HSE06 hybrid DFT gives γ-CsPbI3 ((001)-plane biaxial strain: +0.5%) a V/N of 47.8 Å^3/atom. Experimentally, unstrained CsPbI3 (Pnma) has a volume of 47.46 Å³/atom (295 K, diffraction). r2SCAN meta-GGA gives BaMo2O6 [P4/m] a V/N of 13.2 Å^3/atom. HSE06 hybrid DFT gives cubic Y3Sb5O12 [I-43m, #217] a V/N of 15.7 Å^3/atom. PBEsol+D3(BJ) gives trigonal Ga2Al2PAs3 [P3m1, #156] (ε_[0001] = -1%, uniaxial) a V/N of 21.6 Å^3/atom. r²SCAN+rVV10 gives BiAs2S4 [P1] a V/N of 24.6 Å^3/atom. r2SCAN meta-GGA predicts that hexagonal In [P63/mmc, #194] has a V/N of 26.3 Å^3/atom. In experiments on In (I4/mmm), the volume is 26.14 Å³/atom (diffraction). r²SCAN+SOC predicts that hexagonal Ge5C [P-6m2, #187] has a V/N of 19.1 Å^3/atom. r2SCAN meta-GGA predicts that BaCaAlF7 [P2/c] has a V/N of 13.5 Å^3/atom. As measured, BaCaAlF7 (P2/c) has a volume of 13.59 Å³/atom (293 K, diffraction). WC gives TiSi3C4 [P-4m2] a V/N of 11.2 Å^3/atom. HSE06 hybrid DFT gives AuCu3-type YTl3 a V/N of 26.5 Å^3/atom. Experimentally, it has a volume of 25.63 Å³/atom (diffraction). r2SCAN meta-GGA predicts that Mg8Rh2Pd [C2/m] has a V/N of 17.6 Å^3/atom. MACE-MPA-0+D3(BJ) (machine-learned potential) predicts that hexagonal Ga4Se3S [P63mc, #186] (ε_[1-100] = -2.4%, uniaxial) has a V/N of 23.8 Å^3/atom. r2SCAN meta-GGA predicts that monoclinic Na2ZnSnO4 [P2/m, #10] has a V/N of 11.4 Å^3/atom. r2SCAN meta-GGA predicts that LiScP2O7 [P21] has a V/N of 12.6 Å^3/atom. Experiment gives it a volume of 12.46 Å³/atom (diffraction). DFT-LDA gives trigonal PdAuIn2 [P-3m1, #164] ((0001)-plane biaxial strain: -1.5%) a V/N of 20.0 Å^3/atom. HSEsol+SOC predicts that hexagonal TiAl2 [P63/mmc, #194] has a V/N of 15.5 Å^3/atom. Experimentally, TiAl2 (Cmmm) has a volume of 16.09 Å³/atom (diffraction).